Calculated properties

When C40H24S2 (P-1) is measured, the optical gap is 1.81 eV (film, UV-vis absorption onset). With rVV10, we obtain for triclinic C40H24S2 in P-1 (at 1 GPa) a calculated E_g^dir of 0.685 eV.
With HSE06, we obtain for hexagonal CsHF2 in P63/mmc a calculated E_g^dir of 8.174 eV, a polycrystalline shear modulus in the Voigt-Reuss-Hill approximation of 2.56 GPa, a Hill Young's modulus E_H of 7.29 GPa, an elastic stiffness constant C11 of 21.15 GPa, an elastic stiffness constant C12 of 12.15 GPa and an elastic stiffness constant C13 of 12.31 GPa.
With HSE06, we obtain for RbCaH2F in P4/mmm (+1.6% uniaxial strain along [100]) a calculated E_g^dir of 4.251 eV.
Calculations on orthorhombic CsTlTiCl5Br in Imm2 with HSE06 yield a calculated E_g^dir of 3.176 eV.
With r2SCAN+D3(BJ), we obtain for rhombohedral H4GeNCl3 in R3 (at 0.5 GPa) a calculated E_g^dir of 2.667 eV.
With GW (G0W0@PBE), we obtain for trigonal LaYCN2O2 in P3m1 (at 5 GPa) a calculated E_g^dir of 5.196 eV.
With WC, we obtain for SrYAgSe3 in P21/m a calculated E_g^dir of 0.876 eV.
In the lab, In4Se3 (Pnnm) shows a band gap of 0.65 eV. Calculations on orthorhombic In4Se3 in Pnnm with N12 yield a calculated E_g^dir of 0.285 eV.
Calculations on monoclinic ordered Pb2HgSe2Te0.5S0.5 in Cm with HSE06 yield a calculated E_g^dir of 1.027 eV and a directionally averaged hole effective mass (harmonic mean) of 0.371 m0.
With evGW0@r2SCAN, we obtain for orthorhombic SnSi6C7 in Imm2 a calculated E_g^dir of 1.691 eV.
Measurements on unstrained Cu2ZnSnSe4 (I-4) find a band gap of 1.04 eV. With HSE06, we obtain for kesterite-type Cu2ZnSnSe4 (+3% shear strain between [110] and [001]) a calculated E_g^dir of 0.858 eV, a strain-induced change in total energy of 2.474 meV/atom and a shear stress τ of 1.121 GPa.
Calculations on RbMg4P3 in R-3m with HSE06 yield a calculated E_g^dir of 2.106 eV.
Calculations on B2CS in I-42d with HSE06 yield a calculated E_g^dir of 2.237 eV.
Calculations on orthorhombic Tl3ClBr2 in Immm with LDA yield a calculated E_g^dir of 1.493 eV.
When La2O3 (C-form, Ia-3) is measured, the optical gap is 5.6 eV (film, onset of strong absorption, UV absorption edge). With PBEsol, we obtain for trigonal La2O3 in P-3m1 (on the lattice of Pu2O3) a calculated E_g^dir of 3.735 eV.
With WC, we obtain for orthorhombic ordered Mg0.5Cd0.5S in Pmmn a calculated E_g^dir of 1.486 eV.